DFT results

formula  symmetry  system  measured  method  remark  volume [Å³/atom]
cesium copper phosphide (Cs₂CuP)  Cmcm  -  -  r2SCAN+rVV10  -  31.8
yttrium gallium sulfide (YGaS₃)  Ama2  -  -  r2SCAN+rVV10  -  25.3
calcium gold indium silicide (Ca₂Au₃In₄Si₂)  Cmmm  -  -  r2SCAN meta-GGA  -  22.8
GeO₂ (germania)  Ima2  -  GeO2 (P42/mnm): volume 9.21 Å³/atom (diffraction)  r2SCAN meta-GGA  -  19.2
Ru2O5  C2/c  -  -  r2SCAN meta-GGA  -  10.6
Ca₂Pt₆SiB  R3̄m  -  -  r2SCAN meta-GGA  -  17.2
TlBi₅B₁₀O₂₄  P2₁  -  -  HSE06+D3  -  11.4
Sn₄HgSeTe₄  R3m  -  -  r2SCAN+rVV10  -  29.8
La4RhAl12  Im-3m  -  -  r2SCAN meta-GGA  -  20.8
ScGe₂ (scandium digermanide)  Cmcm  -  -  DFT-LDA  -  17.2
Fe5Sn7  I4mm  -  -  r2SCAN meta-GGA  -  19.5
CuN₃ (copper(I) azide)  I4₁/amd  -  -  r2SCAN+rVV10  -  11.4
samarium manganese silicide (SmMn₂Si₂)  I4/mmm  -  -  r2SCAN meta-GGA  -  17.3
manganese nickel germanide (Mn₂Ni₅Ge)  Pbam  -  -  r2SCAN meta-GGA  -  11.6
ScSi₂ (scandium disilicide)  C2/m  -  ScSi2 (P6/mmm): volume 15.02 Å³/atom (diffraction)  r2SCAN meta-GGA  -  17.4
intermetallic TaRhAu  I4mm  -  -  N12  -  16.1
manganese germanide (Mn₃Ge)  P6₃/mmc  +1.6% uniaxial deformation along [11̄00]  -  GGA-PBEsol  -  11.6
Pb₃SnSeTe₂S  Pmm2  -1.6% isotropic strain within the (001) plane  -  r2SCAN meta-GGA  doubtful: the cell may not be fully relaxed  30.3
plutonium ruthenium carbide (PuRu₃C)  Pm3̄m  -  -  MS-PBEl  -  14.0
LaSeO3F  P21/m  -  -  SevenNet-l3i5+D3(BJ) (machine-learned potential)  -  19.2
Sn₃SiO₈  Immm  -  -  PET-OMat-S (machine-learned potential)  -  11.4
intermetallic AuCu₅  Pmmn  -0.75% uniaxial deformation along [001]  -  GGA-PBEsol  -  12.3
In₂Ga₂PSb₃  P3m1  +0.8% uniaxial deformation along [0001]  -  r2SCAN+rVV10  -  29.5
intermetallic TiNiRhSn  F4̄3m  -  -  r2SCAN meta-GGA  -  14.9
CaMgPtGa  Amm2  -  -  r2SCAN meta-GGA  -  20.7
yttrium iridium palladium carbide (Y₂IrPdC)  P4/mmm  -  -  r2SCAN meta-GGA  -  18.9
alpha-nitrogen  Pa3̄  -  -  rVV10  -  20.3
Sc2PtSe  Cmcm  -  -  r2SCAN meta-GGA  -  19.8
magnesium hafnium nitride (MgHf₅N₆)  C2/m  -  -  GGA-PBEsol  -  11.2
Tl3PS4  Pnma  -  volume 26.53 Å³/atom (diffraction)  rVV10  -  27.5
intermetallic Mg₂PdSn  P4/mmm  -  -  r2SCAN meta-GGA  -  19.4
CsKCd₂SPo₂  Cm  +1.2% isotropic strain within the (001) plane  -  GGA-PBEsol  -  36.4